Mn4GaGe3 (space group R3, No. 146) by r²SCAN => bulk elastic modulus 79 GPa
Ta4Cr (space group I4/m, No. 87) by r²SCAN => bulk elastic modulus 210 GPa
Y6IrI10 (space group P-1) by r2SCAN+rVV10 => bulk elastic modulus 22 GPa
ScAg2Al (space group P63/mmc, No. 194) by r²SCAN => bulk elastic modulus 100 GPa
AlB2-type TiB2 (space group P6/mmm) by BEEF-vdW => bulk elastic modulus 256 GPa; vs observed: bulk modulus = 250 GPa (single crystal, 300 K, rectangular parallelepiped resonance)
Y6GaAs2 (space group P-62m, No. 189) by r2SCAN+rVV10 => bulk elastic modulus 69 GPa
PdAu5Ag4 (space group Cmmm, No. 65) by GGA-PBEsol => bulk elastic modulus 155 GPa
Hf6ZnGa (space group P4/mmm, No. 123) by r²SCAN => bulk elastic modulus 112 GPa
Sc3ON2 (space group Immm) by r²SCAN => bulk elastic modulus 206 GPa
LiNb3O8 (lithium triniobate) (space group Cm, No. 8) by r²SCAN => bulk elastic modulus 124 GPa
SrCaSi (space group P4/nmm, No. 129) by r2SCAN+rVV10 => bulk elastic modulus 36 GPa
LuGe (lutetium monogermanide) (space group Cmcm, No. 63), on the lattice of YGe by HSE => bulk elastic modulus 66 GPa
V32N3 (space group P2/m, No. 10) by r²SCAN => bulk elastic modulus 208 GPa
YAM (YAM) by r²SCAN => bulk elastic modulus 143 GPa
CaLa2Te4 (space group P2/m) by r2SCAN+rVV10 => bulk elastic modulus 33 GPa
YMn3Ga4O12 (space group Im-3, No. 204) by r²SCAN (remark: not the ground state) => bulk elastic modulus 221 GPa
BaLa2Mg3 (space group P4/mmm, No. 123) by r²SCAN => bulk elastic modulus 27 GPa
Ra2CaO3 (space group P-3m1, No. 164) by r²SCAN => bulk elastic modulus 76 GPa
Ru (ruthenium) (space group Fm-3m, No. 225) by r²SCAN => bulk elastic modulus 334 GPa; vs observed: Ru (P63/mmc): bulk modulus = 316 GPa
Al4PAs3 (space group Amm2) by GFN1-xTB (tight binding) => bulk elastic modulus 68 GPa
Pt3Sn2Pb (space group R32, No. 155) by MACE-MPA-0 (machine-learned potential) => bulk elastic modulus 109 GPa
MgHg3S4 (space group P-43m) by r2SCAN+rVV10 => bulk elastic modulus 61 GPa
Ag9AlS6 (space group P1) by r²SCAN => bulk elastic modulus 64 GPa
LiLa2MoO6 (space group P21/c) by r2SCAN+U => bulk elastic modulus 102 GPa
GaPTeS3 (space group P1, No. 1) by r2SCAN+rVV10 => bulk elastic modulus 26 GPa
Cd4AgAl3 (space group P4/mmm, No. 123) by r²SCAN => bulk elastic modulus 71 GPa
ZrSi2CGe2 (space group Imm2) by GGA-PBEsol => bulk elastic modulus 96 GPa
CsAuPSe2S (space group C2/m) by r2SCAN+rVV10 => bulk elastic modulus 18 GPa
La2In3Ge3 (space group Pmmm, No. 47) by r²SCAN => bulk elastic modulus 63 GPa
LaAgMgTe3 (space group P21/m, No. 11) by r2SCAN+rVV10 => bulk elastic modulus 45 GPa
Be3CoS4 (space group P3m1, No. 156) by r²SCAN => bulk elastic modulus 88 GPa
NaMgBN2 (space group I-4m2, No. 119) by GGA-PBEsol => bulk elastic modulus 71 GPa